r²SCAN predicts that InSeI (space group P3m1) has a largest principal effective mass of holes of 8.64 m_0, a VB1–VB2 splitting at the VBM of 0.00 eV, a minimum energy separation to the next conduction band for states near the CBM of 4.02 eV, a minimum splitting between the top two valence bands near the VBM of 0.00 eV and an electron effective mass averaged in the layer plane from r2SCAN of 0.18 m_0.

r²SCAN linear response predicts that rubidium nickel platinum fluoride (Rb2NiPtF6) (space group P4/mmm, tetragonal) has a magnon band width W_mag (linear-response method) of 276 meV, a θCW (linear response) of -684 K and a spin-wave velocity vsw from linear-response theory of 76.2 km s⁻¹.

GGA-PBE gives Cs2KMoF6 (space group Fm-3m) a largest atomic magnetic moment of 1.70 μB, a saturation magnetisation μ_0M_s of 0.00 T and an energy gain of the FM state over the most stable alternative spin configuration of -1 meV per magnetic atom.

r²SCAN+rVV10 predicts that HgSiSe3 (space group P42/mnm, tetragonal) has a magnetic moment per atom of 0.00 μB/atom.

PET-OMat-S (machine-learned potential) gives the Ru-Al compound Ru3Al (space group Immm, orthorhombic) a lowest Γ-point phonon frequency excluding acoustic modes (imaginary reported as negative) of 17.57 cm⁻¹.

r²SCAN predicts that titanium tungsten carbide (TiWC) (space group I-4m2, tetragonal) (remark: without LO-TO splitting) has a highest Γ-point phonon frequency of 798 cm⁻¹.

r²SCAN predicts that rubidium gallium selenide (RbGaSe2) (space group C2, monoclinic) has a calculated density of 4.28 g/cm^3, an E_compound − E_competing phases of 73 meV/atom and an E_coh of 3.24 eV per atom.

at 0 K, the Pockels tensor gives cesium aluminum hydride (Cs2AlH5) (space group P4/mmm, tetragonal) a largest clamped electro-optic coefficient of 0.00 pm/V, a maximum clamped electro-optic figure of merit n³r/ε (ε along the field) of 0.00 pm/V and a maximum clamped electro-optic figure of merit n³r of 0.00 pm/V.

phonons alone in PBEsol, at 300 K gives ScSbTe (space group P4/nmm, tetragonal) an electron mean free path at 300 K of 13.6 nm.

GGA-PBE gives the Y-Sc-Fe compound YScFe4 (space group F-43m, cubic) a magnetic moment per atom of 0.97 μB/atom.

r²SCAN gives lithium cobalt arsenide (LiCoAs) (space group P-62m, hexagonal) a calculated density of 5.89 g/cm^3, an E_coh of 3.43 eV per atom and a Fermi-level density of states of 0.407 per eV per atom.

r²SCAN+D4 gives NbO2 (space group Immm) a magnetic moment per atom of 0.00 μB/atom.

r²SCAN+D4 predicts that tungsten molybdenum selenide (WMo2Se6) (space group P-62m, hexagonal) has an E_exf of 19.7 meV Å⁻².

Experimentally, Pd (Fm-3m) has a volume of 14.75 Å³/atom (diffraction). GFN1-xTB (tight binding) gives Pd (space group Fm-3m) a V/N of 15.8 Å³/atom.

HSE predicts that SO3 (space group P21/c) has a calculated lowest direct bandgap of 7.59 eV.

Measurements on unstrained ZnS (P63mc) find an electron mass of 0.28 m_e (experimental value quoted from Madelung's 1992 compilation). revPBE+D3(BJ) gives wurtzite ZnS (space group P63mc) (+1% biaxial strain in the (0001) plane) a conduction-band effective mass of 0.18 m_0.

r²SCAN, from the Fermi surface predicts that VCr2C2 (space group Cmcm) has a direction-averaged plasma frequency of 2.58 eV.

r²SCAN predicts that the Ca-Mg-Ag compound CaMg2Ag (space group Pnma, orthorhombic) has a magnetic moment per atom of 0.00 μB/atom.

GGA-PBEsol predicts that silver cobalt sulfide (AgCoS2) (space group R-3m, rhombohedral) has a heat of formation of -0.38 eV per atom.

Measurements on Cs2UO4 (I4/mmm) find a density of 6.59 g/cm³ (ceramic, 298 K, theoretical density from X-ray lattice parameters, spark plasma sintered sample, powder XRD). r²SCAN+rVV10 gives cesium uranium oxide (Cs2UO4) (space group I4/mmm, tetragonal) a calculated density of 6.65 g/cm^3, an E_compound − E_competing phases of -110 meV/atom and an E_coh of 5.59 eV per atom.

DFT-LDA gives strontium copper antimonide (SrCuSb) (space group P63/mmc, hexagonal) (compare: mixture) a LDA equilibrium volume of 24.24 Å³/atom and a formation energy in the local density approximation of -0.734 eV per atom.

r²SCAN gives MgAlCH (space group P3m1) (face: (0 0 1)) an average surface energy γ_avg of the Wulff particle of 1.32 J/m2, an equilibrium morphology flatness of 1.42, an elongation ratio of the Wulff shape of 1, a particle sphericity from the Wulff construction of 0.91 and a ΔEf (5 nm particle) of -0.016 eV per atom.

PET-MAD-S 1.6 (machine-learned potential) predicts that V2WCN2 (space group P3m1) (remark: without LO-TO splitting) has a highest Γ-point phonon frequency of 696 cm⁻¹.

Experiment gives unstrained Mg (hcp, P63/mmc) a resistivity of 4.5 μΩ cm (293 K). GGA-PBEsol predicts that alpha-Mg (+3% biaxial strain in the (10-10) plane) has an electrical resistivity at 300 K of 4.0 μΩ-cm.